Simulation summary

Crystal & Space group & Functional & Isochoric heat capacity (50 K) [J/(mol K)] & Isochoric heat capacity (100 K) [J/(mol K)] & Isochoric heat capacity (200 K) [J/(mol K)] & Isochoric heat capacity (298 K) [J/(mol K)] & Isochoric heat capacity (600 K) [J/(mol K)] & Isochoric heat capacity (1000 K) [J/(mol K)] & experimental value \\
\hline
YCuS2 & Pnma & DFT (r2SCAN) & 28.8 & 58.8 & 84.8 & 92.4 & 98.0 & 99.2 & - \\
CuFe2(AsO4)2(OH)2 & P-1 & r2SCAN+U & 41 & 114 & 223 & 287 & 366 & 393 & - \\
marokite-type manganomanganic oxide (Mn3O4) & - & r2SCAN+U & 16.8 & 53.9 & 109.2 & 137.2 & 163.8 & 170.1 & Mn3O4 (I41/amd): heat capacity 139.7 J/(mol K) (298.15 K, evaluated table of thermochemical data) \\
Ba$_{2}$ClP$_{7}$ & P2$_{1}$/m & r2SCAN+rVV10 & 75 & 132 & 193 & 219 & 241 & 246 & - \\
AgSH (silver(I) hydrosulfide) & Aem2 & r2SCAN+rVV10 & 24.3 & 35.7 & 49.5 & 56.7 & 64.2 & 68.4 & - \\
Al$_{2}$CaMg$_{2}$N$_{4}$ & Cm & DFT (r2SCAN) & 10.8 & 45.9 & 114.3 & 156.6 & 202.5 & 216.0 & - \\
CrF$_{6}$In$_{2}$ & P$\bar{1}$ & r2SCAN+U & 46.8 & 107.1 & 172.8 & 197.1 & 216.9 & 221.4 & - \\
B$_{4}$C$_{3}$Ni$_{4}$Y$_{3}$ & I4/mmm & DFT (r2SCAN) & 31 & 109 & 214 & 266 & 321 & 337 & - \\
BaPt$_{2}$S$_{3}$ & P4$_{1}$2$_{1}$2 & DFT (r2SCAN) & 51.0 & 85.8 & 121.2 & 135.0 & 145.8 & 148.2 & - \\
O$_{6}$RuScSr & P312 & DFT (r2SCAN) & 36.9 & 80.1 & 142.2 & 175.5 & 209.7 & 218.7 & - \\
NiTe$_{2}$ (nickel ditelluride) & Pa$\bar{3}$ & DFT (r2SCAN) & 31.2 & 57.6 & 69.9 & 72.6 & 74.4 & 74.7 & NiTe2 (P-3m1): heat capacity 76.08 J/(mol K) (301.47 K) \\
ZrNiAl-type RuScSi & - & DFT (r2SCAN) & 8.7 & 31.8 & 56.7 & 65.4 & 72.3 & 73.8 & - \\